| compound | conventional cell volume, lab-measured |
|---|---|
| Ce3Te4 (cubic Th3P4 type, I-43d, Z = 4, 300 K, powder XRD Rietveld) | 868.2 Å³, or 31.01 Å³ per atom |